Simulation summary

| Compound | Symmetry | System | Method | Remark | Result | experimental value |
|---|---|---|---|---|---|---|
| BeCdSnGeP4 | I-4, No. 82 | - | HSE06 | - | formation energy per atom -0.2 eV/atom | - |
| Cr2O3F | Imma, No. 74 | - | HSE06 | - | largest absolute integrated magnetization in any Cr atomic sphere 2.35 μB; largest absolute integrated magnetization in any O atomic sphere 0.17 μB | - |
| InIrCl6 | C2, No. 5 | - | r2SCAN+rVV10 | - | energy above the convex hull 0.0 meV per atom; cohesive energy 3.39 eV/atom; theoretical density 4.45 g/cm^3; ΔH_f (incl. SOC) -1.132 eV/atom | - |
| Cd9Te7Se2 | P-4m2, No. 115 | anion: Se | r2SCAN+rVV10 | - | ΔE_hydrolysis (to H2Se) 0.66 eV per H₂O | - |
| ZnAlPSe | R3m, No. 160 | Se monovacancy (VSe) | r2SCAN with HSE06 band edges | further charges may be stable | zero-phonon transition energy for electron capture by the q = +2 defect 1.51 eV; reorganisation energy λ for electron capture by a centre of charge +2 0.61 eV; mean phonon energy ħω for electron capture at q = +2 15 meV; Huang–Rhys factor (lower bound) for electron capture in the +2 charge state 40.7; classical electron capture barrier for charge state +2 0.33 eV; free-to-bound emission peak (radiative electron capture, initial q = +2) 0.90 eV | - |
| InGaZnO4 | P2/m, No. 10 | Al–vacancy complex (AlZn–VIn), ordered mixed crystal | HSE06 | Al_Zn–v_In can rearrange into a lower defect | spin magnetic moment in the -1 charge state 1 μB; spin magnetic moment in the -2 charge state 0 μB | - |
| BaSn2S5 | Pccn, No. 56 | - | AM05 | - | average volume per atom 26 A^3/atom | volume 25.21 Å³/atom (293 K, diffraction) |
| Cu2CdSiTe2Se2 | Fmm2, No. 42 | Mg-on-Cu substitution (MgCu), growth conditions most conducive to defect formation | r2SCAN+rVV10 with HSE06 band edges | - | formation energy (charge +1, Fermi level at VBM) 0.46 eV; formation energy (charge 0, Fermi level at VBM) 1.63 eV | - |
| Cu3GaAl2Se6 | C2 | (001) surface, ending in CuAlSe2 over CuGaSe2, CuAlSe2 and CuAlSe2, from the bulk band edges | HSE06 | - | surface electron affinity (EA) 4.0 eV | - |
| Ni4CuSi | C2/m, No. 12 | - | r2SCAN | - | elastic modulus c46 -23.7 GPa | - |
| RhSi3P3 | P21 | - | r2SCAN | - | formation energy per atom -0.5 eV/atom | - |
| CdC2O4·3H2O | P-1, No. 2 | electrons | r2SCAN+SOC | The electrons are so heavy that they may hop rather than move in bands, which the calculation assumes | thermoelectric power at room temperature and a carrier density of 1e+18 cm⁻³ -752 μV K⁻¹; thermoelectric power at room temperature and a carrier density of 1e+19 cm⁻³ -554 μV K⁻¹; thermoelectric power at room temperature and a carrier density of 1e+20 cm⁻³ -355 μV K⁻¹; thermoelectric power at room temperature and a carrier density of 1e+21 cm⁻³ -155 μV K⁻¹ | - |
| Hf3Cu4Zn2 | C2/m | - | r2SCAN | - | 400–700 nm absorption cross section per volume of a sphere in water in the small-particle limit 16 μm²/μm³; 700–1350 nm absorption cross section per volume of a sphere in water in the small-particle limit 5.3 μm²/μm³ | - |
| IrCo | I41/amd | (001) surface, 3.7 Å film | PBEsol | - | surface energy σ 3.3 J m-2 | - |
| Ag2In2GeS6 | Cc, No. 9 | - | r2SCAN | - | largest component of the Pockels tensor 2.68 pm/V; max. electro-optic FOM (n³r) 40.4 pm/V; maximum n³r/ε with ε along the applied field 3.99 pm/V | - |
| CsAgCl2 | P4/nmm | - | r2SCAN+rVV10 and r2SCAN | - | dimensionless Fröhlich coupling strength for electrons 3.04; binding energy of the electron polaron 59 meV; e⁻ polaron eff. mass 0.68 m₀; Fröhlich polaron coupling constant for holes 8.61; average longitudinal optical (LO) phonon energy 19 meV | - |
| HgVO3 | Pnma, No. 62 | - | r2SCAN+U | - | highest magnetic moment on any atom 0.80 μB; net magnetization 0.00 T; energy of the lowest non-ferromagnetic order relative to the ferromagnetic state -8.2 meV per magnetic atom | - |
| OsAsSe | P21/c | neutral Se vacancy, Se-rich | r2SCAN | - | formation enthalpy 4.5 eV | - |
| CuAu-I ordered In0.5Ga0.5As | P-4m2, No. 115 | In monovacancy (VIn), ordered mixed crystal | HSE06 | v_In can rearrange into a lower defect | spin magnetic moment in the 0 charge state 1 μB; spin magnetic moment in the -1 charge state 2 μB; spin magnetic moment in the -2 charge state 1 μB | - |
| cubic Li2AgSb(110)/tetragonal SnO2(110) junction, fit 3 | - | - | r2SCAN+rVV10 with HSE06 band edges | - | ΔE_v (Li2AgSb relative to SnO2) 3.88 eV; ΔE_c (Li2AgSb relative to SnO2) 1.69 eV | - |
| cubic CaF2(110) on a trigonal SiO2(10-10) substrate | - | - | r2SCAN+rVV10 | - | minimum atom–atom distance between film and substrate 1.60 Å | - |
| Np2Rh2In | P4/mbm, No. 127 | - | r2SCAN | - | largest local spin moment inside an integration sphere 3.42 μB; energy of the most stable non-altermagnetic spin configuration with respect to the most stable altermagnetic one -160 meV per magnetic atom | - |
| ThFeCo4 | P-6m2, No. 187 | - | r2SCAN | - | highest magnetic moment on any atom 2.78 μB; net magnetization 1.12 T; magnitude of the spin polarisation of the Fermi-level density of states 78.7 % | - |
| orthorhombic Rb2ZnCl4(001) contacted by monoclinic TaSb2(10-1) | - | - | r2SCAN+rVV10 with HSE06 band edges | this method failed a lab check: a barrier's change between two metals on one substrate | n-type barrier height 3.32 eV; p-type barrier height 2.64 eV | - |